CuNiF$_{6}$ (space group #148)
functional: r2SCAN+U, harmonic, at constant volume
r2SCAN+U harmonic constant-volume heat capacity at 298 K: 163.2 J/(mol K)

TiNbH$_{4}$ (space group #123)
functional: PBEsol
directionally averaged linear coefficient of thermal expansion (CTE) at 300 K: 4.529 ppm/K
thermodynamic Grüneisen parameter γ$_{th}$ at 300 K: 1.088
isobaric heat capacity C$_{p}$ at T = 300 K: 56.574 J/(mol K)
absolute entropy at 298.15 K: 61.14 J/(mol K)

RbAuTe (space group P63/mmc)
functional: PBEsol
lowest zone-centre optic mode frequency (negative when imaginary): 28.91 1/cm
directionally averaged linear coefficient of thermal expansion (CTE) at 300 K: 24.50 ppm/K
α$_{⊥c}$(300 K): 9.635 ppm/K
α$_{c}$ at 300 K: 54.23 ppm/K
isobaric heat capacity C$_{p}$ at T = 300 K: 76.20 J/(mol K)
absolute entropy at 298.15 K: 158.28 J/(mol K)

LiAg2Ge (space group Fm-3m)
functional: PBEsol
lowest zone-centre optic mode frequency (negative when imaginary): 96.27 1/cm
directionally averaged linear coefficient of thermal expansion (CTE) at 300 K: 23.43 ppm/K
thermodynamic Grüneisen parameter γ$_{th}$ at 300 K: 2.266
isobaric heat capacity C$_{p}$ at T = 300 K: 98.76 J/(mol K)
absolute entropy at 298.15 K: 157.08 J/(mol K)

Ruddlesden-Popper Ba$_{2}$ZrO$_{4}$ (space group #139)
functional: PBEsol
lowest zone-centre optic mode frequency (negative when imaginary): 77.90 1/cm
directionally averaged linear coefficient of thermal expansion (CTE) at 300 K: 11.80 ppm/K
thermodynamic Grüneisen parameter γ$_{th}$ at 300 K: 1.950
isobaric heat capacity C$_{p}$ at T = 300 K: 153.93 J/(mol K)
absolute entropy at 298.15 K: 206.50 J/(mol K)

Ca$_{3}$SiO (space group #166), temperature: 300
functional: self-consistent phonons (a learned potential corrected by r2SCAN, on DFT's structure as the potential relaxed it when warm)
SCPH lattice vibrational free energy at 300 K (r2SCAN-corrected machine-learned force field): -0.8 meV per atom
vibrational entropy at 300 K from SCPH with an r2SCAN-corrected machine-learning potential: 137.5 J/(mol K)

Rh3Pt (space group Pm-3m)
functional: PET-OMAD-S (machine-learned potential)
directionally averaged linear coefficient of thermal expansion (CTE) at 300 K: 7.780 ppm/K
thermodynamic Grüneisen parameter γ$_{th}$ at 300 K: 2.461
isobaric heat capacity C$_{p}$ at T = 300 K: 96.00 J/(mol K)
absolute entropy at 298.15 K: 127.52 J/(mol K)

BaNb3O6 (space group P-62m)
functional: PET-MAD, harmonic, on a structure that the potential relaxed and DFT didn't
ω$_{upper}$/ω$_{lower}$ of the lowest phonon gap (MLIP, 1 if none): 1.03
E$_{ZP}$ (ML potential): 65.1 meV per atom
vibrational contribution to the entropy at T = 298 K (ML potential): 188 J/(mol K)

PtS (space group P42/mmc), at 5 GPa
functional: PBEsol
lowest zone-centre optic mode frequency (negative when imaginary): 108.5 1/cm
directionally averaged linear coefficient of thermal expansion (CTE) at 300 K: 2.229 ppm/K
α$_{⊥c}$(300 K): 1.001 ppm/K
α$_{c}$ at 300 K: 4.686 ppm/K
thermodynamic Grüneisen parameter γ$_{th}$ at 300 K: 0.524
isobaric heat capacity C$_{p}$ at T = 300 K: 42.62 J/(mol K)
measured: PtS (cooperite (B17), P42/mmc) at ambient pressure: heat capacity 43.4 J/(mol K) (298 K)

KYSe2 (space group R-3m)
functional: PBEsol
absolute entropy at 298.15 K: 154.28 J/(mol K)

TaW$_{2}$ (space group #139)
functional: PBEsol
lowest zone-centre optic mode frequency (negative when imaginary): 162.5 1/cm
directionally averaged linear coefficient of thermal expansion (CTE) at 300 K: 4.718 ppm/K
thermodynamic Grüneisen parameter γ$_{th}$ at 300 K: 1.647
isobaric heat capacity C$_{p}$ at T = 300 K: 72.39 J/(mol K)
absolute entropy at 298.15 K: 99.03 J/(mol K)

anatase TiO2 (space group I41/amd), at 2.5 GPa
functional: PBEsol
lowest zone-centre optic mode frequency (negative when imaginary): 146.8 1/cm
directionally averaged linear coefficient of thermal expansion (CTE) at 300 K: 4.436 ppm/K
thermodynamic Grüneisen parameter γ$_{th}$ at 300 K: 0.901
isobaric heat capacity C$_{p}$ at T = 300 K: 55.68 J/(mol K)
absolute entropy at 298.15 K: 51.15 J/(mol K)
measured: TiO2 (I41/amd) at ambient pressure: linear thermal expansion coefficient 5.78 10⁻⁶/K (298.15 K, synchrotron powder X-ray diffraction), heat capacity 55.32 J/(mol K) (298.15 K, evaluated compilation); TiO2 (anatase, I41/amd) at ambient pressure: standard entropy 49.92 J/(mol K) (298 K); TiO2 (rutile, P42/mnm) at ambient pressure: Grüneisen parameter 1.657 (298 K, thermal, from Hill average bulk modulus, resonance)